CrCoSi(100) slab in Pnma, top layer Cr, then Co, from the bulk band edges by DFT-r2SCAN → surface IP 4.03 eV
Al4SeS3Cl4 in P1 by vdW-DF-cx (remark: doubtful: it includes the strain energy of another functional's geometry) → excess enthalpy over a mechanical mixture of C2/m AlSCl and C2/m AlSeCl 1.774 meV per atom
Ba2CdAs2 in Ibam by PET-OMat-S (machine-learned potential) → ΔHf -0.89 eV/atom
Ca4Ag2ZnIn in R-3m by DFT-r2SCAN → colour parameter L* 69, a* 22, color parameter b* -7, chroma C* 23
Rb2SiAs2 in Ibam by r2SCAN + spin-orbit coupling → σa/τ (undoped, 900 K) 0.00098 ×10¹⁸ per Ω m s, conductivity-to-relaxation-time ratio (undoped, b direction, 900 K) 0.00058 ×10¹⁸ per Ω m s, intrinsic c-axis conductivity per unit relaxation time (σc/τ) at T = 900 K 0.0051 ×10¹⁸ per Ω m s
MnGaGe in P4/nmm, -2.4% biaxial strain in the (100) plane by DFT-PBEsol → lowest zone-centre optic mode frequency (negative when imaginary) 92.80 cm⁻¹
Na2InNpCl8 in P-1 by r2SCAN+rVV10 → effective density of states in the valence band at 300 K 7.9e+20 per cm³, splitting between the top valence band and the next same-spin band 0.13 eV, energy distance to the opposite-spin VBM 2.51 eV
Bi3Mn4O6(O2)4 in P1 by r2SCAN+U → volume per atom 13.5 Å3/atom
TlBi2 in P6/mmm by r2SCAN+rVV10 → G 12.0 GPa, modulus of elasticity 33.1 GPa, lateral contraction ratio ν 0.38, ρ 11 g/cm^3, incompressibility K 47.6 GPa, A^U 1.3
monoclinic BIT by DFT-r2SCAN → αe 3.35, electron polaron binding energy Ep 203 meV, mean longitudinal optical phonon energy 59 meV
Mg2Zn3Ga4 in Fmmm by DFT-r2SCAN → (ρλ)_max (worst transport axis) 11.8 ×10⁻¹⁶ Ω m²
HfMoGe(001) slab in Pnma, 16.5-Å-thick slab by r2SCAN+D3(BJ) → E_surf 2.67 J/m²
tetragonal YOF in P4/nmm, +3% shear strain between [110] and [001] by DFT-r2SCAN → lowest zone-centre optic mode frequency (negative when imaginary) 132.5 cm⁻¹, average electronic part of the relative permittivity 3.206, mean long-wavelength refractive index 1.791 [experiment: unstrained YOF (tetragonal, P4/nmm): refractive index = 1.682 (at 589 nm, least principal value)]
scandium monosulphide (ScS) in P6_3/mmc by DFT-r2SCAN → G 59.7 GPa, modulus of elasticity 150 GPa, lateral contraction ratio ν 0.26, ρ 3.58 g/cm^3, incompressibility K 105 GPa, A^U 0.18 [experiment: ScS (Fm-3m): density = 3.59 g/cm³ (pycnometry)]
C13H10BrF3N2O2 in P-1 by r2SCAN+rVV10 → dNN(C–Br) 1.89 angstrom
KNa2BiBr6 in R3 by r2SCAN shifted to the HSE06 gap + spin-orbit coupling → n⊥c (λ = 589 nm) 2.05, c-axis refractive index at 589 nm 2.04
AgCuZrS3 in Cmcm by DFT-r2SCAN → electron effective mass along a 0.32 m_e, effective electron mass in the b direction 1.8 m_e, electron effective mass me* along the c direction 7.2 m_e
AuIn3Ga3Ge2 in P-62m by DFT-r2SCAN → orbital-resolved DOS at EF for Au 5d (eV⁻¹ per Au atom) 0.080, orbital-resolved DOS at EF for In 5s (eV⁻¹ per In atom) 0.13, orbital-resolved DOS at EF for In 5p (eV⁻¹ per In atom) 0.18, orbital-resolved DOS at EF for Ga 4s (eV⁻¹ per Ga atom) 0.13, orbital-resolved DOS at EF for Ga 4p (eV⁻¹ per Ga atom) 0.22, orbital-resolved DOS at EF for Ge 4s (eV⁻¹ per Ge atom) 0.066
Ce5P4S in Immm by DFT-r2SCAN → Vzz(S) 0.52 ×10²¹ V/m², EFG asymmetry parameter η at the S site 0.61, magnitude of e²qQ/h at the S site 0.866 MHz, maximum sulfur nuclear quadrupole resonance (NQR) frequency 0.459 MHz
silver vanadium trioxide (AgVO3) in Cm by DFT-HSE06 → calculated band-gap energy 3.23 eV
P4_2/mnm MgF2(100) on ML WS2 by r2SCAN+rVV10 (remark: this method missed its lab check) → total (electronic + ionic) dielectric constant of the film's bulk phase along the interface normal 5.29, surface-normal component of the film material's bulk electronic dielectric tensor 1.96
TiNb2O4 in Cm by r2SCAN+U → maximum on-site magnetic moment 0.73 Bohr magnetons, net magnetization 0.02 T, unsigned degree of spin polarisation at EF 5 %, energy of the lowest non-ferromagnetic order relative to the ferromagnetic state -15 meV per magnetic atom
Ta in P-421m by DFT-r2SCAN → unscreened plasma frequency 1.9 eV, RMS Fermi speed 0.16 ×10⁶ m/s, ħω_ln 12 meV, coupling-weighted RMS phonon energy 14 meV, λ⟨ω²⟩ 130 meV², phonon energy at which the cumulative electron-phonon coupling λ(ω) reaches half its total 13 meV [experiment: Ta (Im-3m): plasma energy = 7.2 eV (295 K, Drude fit)]
tetragonal BiOCl in P4/nmm by r2SCANh → ΔHf -1.39 eV/atom [experiment: formation enthalpy = -369 kJ/mol (tetragonal)]
TiN on AlGaAs2(001) by r2SCAN with HSE06 band edges (remark: this method failed a lab check: a barrier's change between two contacts on one III–V crystal; this method failed a lab check: a barrier's change between two nitrides or other such compounds on Si or Ge) → φBn 1.10 eV, φBp 0.638 eV
I4/mmm NbGa3(001) on F-43m InP(100) by r2SCAN+rVV10 → shortest interatomic distance across the interface 2.40 angstrom
antiferrodistortive strontium titanium oxide, O interstitial (O_{i}), growth conditions giving the lowest defect formation energy by r2SCAN with HSE06 band edges (remark: further charges may be stable; By its imaginary polar vibration the perfect crystal would distort at 0 K, and these numbers are for the undistorted form) → ΔEf(q = 0) with the Fermi energy at the VBM 2.81 eV, ΔEf(q = -1) with the Fermi energy at the VBM 5.31 eV, ΔEf(q = -2) with the Fermi energy at the VBM 7.09 eV
InAl2PAs2 in P3m1 by PET-MAD-S 1.6 (machine-learned potential) → volume per atom 23.8 Å3/atom
Rb2TlNpO6 in I4/mmm by DFT-HSE06 → calculated band-gap energy 3.04 eV
Sr2Fe2OSe2F2(103) slab in I4/mmm, top layer FeO, then Se, from the bulk band edges by DFT-HSE06 → surface IP 5.52 eV
TiAuAg in I4mm by DFT-HSE06 → ΔHf -0.22 eV/atom
Nb2O5 glass, electrons trapped by the film itself, site-to-site average by DFT-HSE06 (remark: this method missed its lab check; a learned potential made the glass) → ε_vert(-1→0) − E_VBM 3.05 eV, vertical defect level below Ec, charge state -1 to 0 1.26 eV, ε_vert(-2→-1) − E_VBM 2.85 eV, vertical defect level below Ec, charge state -2 to -1 1.46 eV